DFT (r2SCAN) run on B1 Cu1 S1 Se1 (space group Cc), at 600 K finished: lattice thermal conductivity (a) = 3.7 W/(m K), lattice thermal conductivity (b) = 3.3 W/(m K), lattice thermal conductivity (c) = 4.1 W/(m K)
DFT (r2SCAN) run on O8 P2 Rb2 Sn1 (space group P-3) finished: bulk modulus = 47 GPa
r²SCAN+U run on Mn3 O6 Re1 (space group P1) finished: states at the Fermi level per eV per atom of its element (Mn 3d) = 0.016, states at the Fermi level per eV per atom of its element (Re 5d) = 0.28, states at the Fermi level per eV per atom of its element (O 2p) = 0.033
SevenNet-0 (machine-learned potential) run on Al1 C1 Nb1 Zr1 (space group P-3m1) finished: lowest optical phonon at the zone centre (negative if imaginary) = 51.76 cm⁻¹
DFT (r2SCAN) run on tetragonal spinel Cu2GeO4, neutral vacancy on the copper sublattice, Cu-rich finished: unrelaxed formation energy = 3.93 eV, change of net moment = 1 μB
r²SCAN+rVV10 with HSE06 band edges run on MgPd (110)/Ba2PCl (10-14) contact (remark: this method failed a lab check: a barrier's change between two metals on one substrate) finished: electron barrier = 0.56 eV, hole barrier = 1.25 eV
OFR2 run on Ni2 Pd1 Pt1 Si2 (space group P4mm), -0.8% uniaxial strain along [001] finished: density of states within about 0.2 eV of the Fermi level = 0.149 states/eV per atom, energy relative to the unstrained cell = 0.624 meV/atom, uniaxial stress, positive in tension = -2.160 GPa
WC run on Ge1 Na4 Si3 (space group Pmm2) finished: calculated band gap = 0.0 eV
r²SCAN+U run on Mg7 O11 Th2 (space group P4/nmm) finished: density = 6.13 g/cm³, energy above competing phases = 48 meV/atom
DFT (r2SCAN) run on La4 Rh3 (space group R-3m) finished: unscreened plasma energy of free electrons = 3.20 eV, least unscreened plasma energy over polarisations = 2.75 eV, lowest plasmon = 11.04 eV, sunlight absorbed by an opaque piece = 45 %, daylight through a 10 nm film = 26 %, width of hyperbolic range = 0.00 eV
r²SCAN+U run on GeVF4 (space group Pmn21) finished: Curie temperature = 13 K, mean field temperature = 23 K, Curie Weiss temperature = 23 K, magnon bandwidth = 7.7 meV, spin wave stiffness = 6.5 meV Å², exchange stiffness = 0.10 pJ/m
GW (G0W0 from r²SCAN) run on Tl2O (space group R-3m) finished: calculated band gap = 1.1 eV
r²SCAN with HSE06 band edges run on TiNb3O6 (space group R-3) finished: n type limit below conduction band = -0.37 eV
rVV10 run on GeBi2S2Te2 (space group R3m), sheet, 1 layer finished: cleavage energy = 0.5 J/m2
DFT (r2SCAN) run on Li1 Na3 O7 P2 (space group C2221) finished: powder d = 0.09 pm/V, largest d with pump and harmonic polarised alike = 0.12 pm/V, Miller ratio = 0.038 pm/V
r²SCAN+rVV10 with HSE06 band edges run on HfGeTe4 (010) covered by LiBr (100), fit 2 finished: valence offset (film less substrate) = -2.23 eV, conduction offset (film less substrate) = 3.26 eV
r²SCAN+rVV10 run on amorphous germanium-antimony-selenium (22 at.% Ge, 31 at.% Sb and 47 at.% Se) (remark: a learned potential made the glass) finished: harmonic heat capacity (500 K) = 0.270 J/(g K), harmonic heat capacity (600 K) = 0.272 J/(g K)
r²SCAN+rVV10 run on Ba2GeSb2 (space group P21/c) finished: bulk modulus = 33 GPa
r²SCAN+rVV10 run on FrCeCdSe3 (space group Cmcm) finished: electron density of states mass = 24 m_e, effective density of conduction states at 300 K = 2.9e+21 per cm³, distance to the next conduction band of its spin = 0.00 eV, hole density of states mass = 29 m_e, effective density of valence states at 300 K = 4e+21 per cm³, distance to the next valence band of its spin = 0.00 eV
r²SCAN+rVV10 run on Hf1 P4 Sr4 (space group P-43n) finished: gap slope with pressure = -27.0 meV/GPa, calculated gap slope with log volume = 1.36 eV, calculated least direct gap slope with log volume = 1.36 eV, hydrostatic bulk modulus = 50.5 GPa
hybrid DFT (HSE06) run on wurtzite ZnO (space group P63mc), complex of a sulfur-on-oxygen substitution and a vacancy on the oxygen sublattice finished: binding energy (positive if they attract) (Fermi level at mid-gap) = 0.13 eV, binding energy (positive if they attract) (Fermi level at the conduction band's bottom) = 0.10 eV, binding energy (positive if they attract) (between neutral defects) = 0.10 eV
DFT (r2SCAN) run on K1 Nd1 O12 P4 (space group C2/c) finished: volume = 14 Å³/atom; vs experiment: volume 13.55 Å³/atom (diffraction)
hybrid DFT (HSE06) run on Cu3Au-type PtCu3, +1.2% biaxial strain in the (001) plane finished: lowest optical phonon at the zone centre (negative if imaginary) = 133.6 cm⁻¹
r²SCAN+U+rVV10 run on (NH4)2Mn3(P2O7)2·2H2O (space group P21/c) finished: energy above hull = 0.0 meV/atom, density = 2.71 g/cm³